Simulation summary

## YCu4Sn (F-43m, no. 216)
r²SCAN results
unscreened Drude plasma frequency ħω_p: 4.60 eV
energy of the lowest plasmon mode: 14.01 eV
plasmonic figure of merit −ε′/ε″ at 633 nm: 0.38
solar energy absorption of an opaque layer: 36 %
visible transmittance T_vis at a film thickness of 10 nm: 15 %
average interband contribution to Im(ε) in the 800–2500 nm range: 20

## GaAl (I41/amd, no. 141)
r²SCAN results
unscreened Drude plasma frequency ħω_p: 12.53 eV
minimum unscreened ħω_p over polarizations: 12.45 eV
energy of the lowest plasmon mode: 14.69 eV
plasmonic figure of merit −ε′/ε″ at 633 nm: 2.5
solar energy absorption of an opaque layer: 8 %
visible transmittance T_vis at a film thickness of 10 nm: 7 %

## Zr5Ru3 (P4/mmm)
r²SCAN results
unscreened Drude plasma frequency ħω_p: 3.84 eV
minimum unscreened ħω_p over polarizations: 2.06 eV
energy of the lowest plasmon mode: 13.08 eV
solar energy absorption of an opaque layer: 42 %
visible transmittance T_vis at a film thickness of 10 nm: 16 %
width of the energy range where the principal components of Re ε differ in sign: 0.00 eV

## SrMnSb2 (P4/nmm, no. 129)
r2SCAN+rVV10 results
unscreened Drude plasma frequency ħω_p: 4.05 eV
minimum unscreened ħω_p over polarizations: 0.21 eV
energy of the lowest plasmon mode: 13.73 eV
solar energy absorption of an opaque layer: 53 %
visible transmittance T_vis at a film thickness of 10 nm: 48 %
width of the energy range where the principal components of Re ε differ in sign: 1.06 eV

## V2MoRu (P4/mmm)
r²SCAN results
unscreened Drude plasma frequency ħω_p: 5.04 eV
minimum unscreened ħω_p over polarizations: 4.97 eV
energy of the lowest plasmon mode: 11.12 eV
plasmonic figure of merit −ε′/ε″ at 633 nm: 0.07
solar energy absorption of an opaque layer: 34 %
visible transmittance T_vis at a film thickness of 10 nm: 12 %

## Ti6CP2 (C2/m, no. 12)
r²SCAN results
unscreened Drude plasma frequency ħω_p: 3.00 eV
minimum unscreened ħω_p over polarizations: 2.14 eV
energy of the lowest plasmon mode: 19.76 eV
solar energy absorption of an opaque layer: 47 %
visible transmittance T_vis at a film thickness of 10 nm: 23 %
width of the energy range where the principal components of Re ε differ in sign: 0.00 eV

## Pd4Cu2Au3 (C2/m, no. 12)
r²SCAN results
unscreened Drude plasma frequency ħω_p: 5.70 eV
minimum unscreened ħω_p over polarizations: 4.97 eV
plasmonic figure of merit −ε′/ε″ at 633 nm: 0.56
solar energy absorption of an opaque layer: 33 %
visible transmittance T_vis at a film thickness of 10 nm: 28 %
width of the energy range where the principal components of Re ε differ in sign: 0.00 eV

## LaInGaSn (Pmmm, no. 47)
r²SCAN results
unscreened Drude plasma frequency ħω_p: 6.03 eV
minimum unscreened ħω_p over polarizations: 5.69 eV
energy of the lowest plasmon mode: 12.85 eV
plasmonic figure of merit −ε′/ε″ at 633 nm: 0.81
solar energy absorption of an opaque layer: 28 %
visible transmittance T_vis at a film thickness of 10 nm: 20 %

## CaLa2Cu2Al7 (R-3m, no. 166)
r²SCAN results
unscreened Drude plasma frequency ħω_p: 4.15 eV
minimum unscreened ħω_p over polarizations: 3.71 eV
energy of the lowest plasmon mode: 13.31 eV
plasmonic figure of merit −ε′/ε″ at 633 nm: 0.19
solar energy absorption of an opaque layer: 36 %
visible transmittance T_vis at a film thickness of 10 nm: 16 %

## Nb2VRh (Ama2, no. 40)
r²SCAN results
unscreened Drude plasma frequency ħω_p: 3.64 eV
minimum unscreened ħω_p over polarizations: 3.56 eV
energy of the lowest plasmon mode: 10.50 eV
plasmonic figure of merit −ε′/ε″ at 633 nm: 0.19
solar energy absorption of an opaque layer: 32 %
visible transmittance T_vis at a film thickness of 10 nm: 11 %

## SrCaRh2In4 (Amm2, no. 38)
r²SCAN results
unscreened Drude plasma frequency ħω_p: 4.48 eV
minimum unscreened ħω_p over polarizations: 3.33 eV
energy of the lowest plasmon mode: 11.96 eV
plasmonic figure of merit −ε′/ε″ at 633 nm: 0.34
solar energy absorption of an opaque layer: 40 %
visible transmittance T_vis at a film thickness of 10 nm: 36 %

## Ac2MnScO6 (P4/mmm, no. 123)
r2SCAN+U results
unscreened Drude plasma frequency ħω_p: 2.05 eV
minimum unscreened ħω_p over polarizations: 0.90 eV
energy of the lowest plasmon mode: 1.22 eV
transparency window width above the plasmon energy: 0.00 eV
solar energy absorption of an opaque layer: 83 %
visible transmittance T_vis at a film thickness of 10 nm: 95 %

## ZrNiSi2 (Immm, no. 71)
r²SCAN results
unscreened Drude plasma frequency ħω_p: 2.50 eV
minimum unscreened ħω_p over polarizations: 2.00 eV
energy of the lowest plasmon mode: 19.19 eV
solar energy absorption of an opaque layer: 46 %
visible transmittance T_vis at a film thickness of 10 nm: 23 %
width of the energy range where the principal components of Re ε differ in sign: 0.00 eV

## Zr4InC3 (P63/mmc, no. 194)
r²SCAN results
unscreened Drude plasma frequency ħω_p: 3.09 eV
minimum unscreened ħω_p over polarizations: 1.64 eV
energy of the lowest plasmon mode: 15.85 eV
solar energy absorption of an opaque layer: 49 %
visible transmittance T_vis at a film thickness of 10 nm: 26 %
width of the energy range where the principal components of Re ε differ in sign: 0.00 eV

## PdAg2Zn4 (P2/m, no. 10)
r²SCAN results
unscreened Drude plasma frequency ħω_p: 7.36 eV
minimum unscreened ħω_p over polarizations: 6.91 eV
energy of the lowest plasmon mode: 10.13 eV
plasmonic figure of merit −ε′/ε″ at 633 nm: 1.5
solar energy absorption of an opaque layer: 21 %
visible transmittance T_vis at a film thickness of 10 nm: 31 %

## La3Ni7Si4 (C2/m, no. 12)
r²SCAN results
unscreened Drude plasma frequency ħω_p: 2.69 eV
minimum unscreened ħω_p over polarizations: 2.20 eV
energy of the lowest plasmon mode: 14.38 eV
plasmonic figure of merit −ε′/ε″ at 633 nm: 0.20
solar energy absorption of an opaque layer: 43 %
visible transmittance T_vis at a film thickness of 10 nm: 28 %

## Mn2VSn (Fm-3m, no. 225)
r²SCAN results
unscreened Drude plasma frequency ħω_p: 2.84 eV
energy of the lowest plasmon mode: 15.50 eV
solar energy absorption of an opaque layer: 49 %
visible transmittance T_vis at a film thickness of 10 nm: 19 %
average interband contribution to Im(ε) in the 800–2500 nm range: 17

## HfTi2Mo (P4/mmm, no. 123)
r²SCAN results
unscreened Drude plasma frequency ħω_p: 4.92 eV
minimum unscreened ħω_p over polarizations: 3.97 eV
energy of the lowest plasmon mode: 14.12 eV
plasmonic figure of merit −ε′/ε″ at 633 nm: 0.09
solar energy absorption of an opaque layer: 39 %
visible transmittance T_vis at a film thickness of 10 nm: 20 %

## MoPd2Au2 (P-3m1, no. 164)
r²SCAN results
unscreened Drude plasma frequency ħω_p: 6.76 eV
minimum unscreened ħω_p over polarizations: 4.74 eV
energy of the lowest plasmon mode: 21.99 eV
plasmonic figure of merit −ε′/ε″ at 633 nm: 0.43
solar energy absorption of an opaque layer: 30 %
visible transmittance T_vis at a film thickness of 10 nm: 21 %

## Lu5Re2C7 (Cmmm)
r²SCAN results
unscreened Drude plasma frequency ħω_p: 2.89 eV
minimum unscreened ħω_p over polarizations: 1.21 eV
energy of the lowest plasmon mode: 19.56 eV
solar energy absorption of an opaque layer: 56 %
visible transmittance T_vis at a film thickness of 10 nm: 32 %
width of the energy range where the principal components of Re ε differ in sign: 0.00 eV

## Mg4IrPt2 (R-3m)
r²SCAN results
unscreened Drude plasma frequency ħω_p: 4.34 eV
minimum unscreened ħω_p over polarizations: 4.26 eV
energy of the lowest plasmon mode: 15.10 eV
plasmonic figure of merit −ε′/ε″ at 633 nm: 0.62
solar energy absorption of an opaque layer: 35 %
visible transmittance T_vis at a film thickness of 10 nm: 28 %

## La3Ge3Cl2 (C2/m)
r2SCAN+rVV10 results
unscreened Drude plasma frequency ħω_p: 1.86 eV
minimum unscreened ħω_p over polarizations: 0.64 eV
energy of the lowest plasmon mode: 11.75 eV
solar energy absorption of an opaque layer: 62 %
visible transmittance T_vis at a film thickness of 10 nm: 37 %
width of the energy range where the principal components of Re ε differ in sign: 0.00 eV

## Sc4Al3Sn (Pmm2, no. 25)
r²SCAN results
unscreened Drude plasma frequency ħω_p: 3.06 eV
minimum unscreened ħω_p over polarizations: 2.48 eV
energy of the lowest plasmon mode: 13.89 eV
solar energy absorption of an opaque layer: 48 %
visible transmittance T_vis at a film thickness of 10 nm: 32 %
width of the energy range where the principal components of Re ε differ in sign: 0.00 eV

## Sr3Pt3Zn (Cmcm, no. 63)
r²SCAN results
unscreened Drude plasma frequency ħω_p: 3.27 eV
minimum unscreened ħω_p over polarizations: 2.83 eV
energy of the lowest plasmon mode: 10.48 eV
plasmonic figure of merit −ε′/ε″ at 633 nm: 0.17
solar energy absorption of an opaque layer: 47 %
visible transmittance T_vis at a film thickness of 10 nm: 43 %

## Sr3Mg2Al9 (Immm, no. 71)
r²SCAN results
unscreened Drude plasma frequency ħω_p: 3.75 eV
minimum unscreened ħω_p over polarizations: 3.15 eV
energy of the lowest plasmon mode: 12.52 eV
plasmonic figure of merit −ε′/ε″ at 633 nm: 0.04
solar energy absorption of an opaque layer: 38 %
visible transmittance T_vis at a film thickness of 10 nm: 14 %

## Ni
r²SCAN results
unscreened Drude plasma frequency ħω_p: 7.79 eV
energy of the lowest plasmon mode: 5.11 eV
plasmonic figure of merit −ε′/ε″ at 633 nm: 0.58
solar energy absorption of an opaque layer: 26 %
visible transmittance T_vis at a film thickness of 10 nm: 17 %
average interband contribution to Im(ε) in the 800–2500 nm range: 29
expt.: plasma energy 4.88 eV (Drude fit by eye to infrared optical constants)

## Pd2InSn (Pmmn, no. 59)
r²SCAN results
unscreened Drude plasma frequency ħω_p: 6.87 eV
minimum unscreened ħω_p over polarizations: 5.15 eV
energy of the lowest plasmon mode: 9.58 eV
plasmonic figure of merit −ε′/ε″ at 633 nm: 1.5
solar energy absorption of an opaque layer: 28 %

## ScMo (P4/nmm, no. 129)
r²SCAN results
unscreened Drude plasma frequency ħω_p: 3.86 eV
minimum unscreened ħω_p over polarizations: 2.65 eV
energy of the lowest plasmon mode: 11.46 eV
solar energy absorption of an opaque layer: 41 %
visible transmittance T_vis at a film thickness of 10 nm: 21 %
width of the energy range where the principal components of Re ε differ in sign: 0.00 eV

## Ir2Sn3 (P63/mmc, no. 194)
r²SCAN results
unscreened Drude plasma frequency ħω_p: 5.18 eV
minimum unscreened ħω_p over polarizations: 3.23 eV
energy of the lowest plasmon mode: 16.47 eV
solar energy absorption of an opaque layer: 44 %
visible transmittance T_vis at a film thickness of 10 nm: 30 %
width of the energy range where the principal components of Re ε differ in sign: 0.00 eV

## Ni2Ga3 (P-3m1)
r²SCAN results
unscreened Drude plasma frequency ħω_p: 5.54 eV
minimum unscreened ħω_p over polarizations: 4.62 eV
energy of the lowest plasmon mode: 14.99 eV
solar energy absorption of an opaque layer: 45 %
visible transmittance T_vis at a film thickness of 10 nm: 25 %
width of the energy range where the principal components of Re ε differ in sign: 0.00 eV

## Ba2PdGa10 (I4/mmm, no. 139)
r²SCAN results
unscreened Drude plasma frequency ħω_p: 4.24 eV
minimum unscreened ħω_p over polarizations: 2.57 eV
energy of the lowest plasmon mode: 12.37 eV
plasmonic figure of merit −ε′/ε″ at 633 nm: 0.07
solar energy absorption of an opaque layer: 37 %
visible transmittance T_vis at a film thickness of 10 nm: 20 %

## V2Co2Zn (P4/mbm, no. 127)
r²SCAN results
unscreened Drude plasma frequency ħω_p: 2.50 eV
minimum unscreened ħω_p over polarizations: 2.20 eV
energy of the lowest plasmon mode: 15.81 eV
solar energy absorption of an opaque layer: 39 %
visible transmittance T_vis at a film thickness of 10 nm: 13 %
width of the energy range where the principal components of Re ε differ in sign: 0.00 eV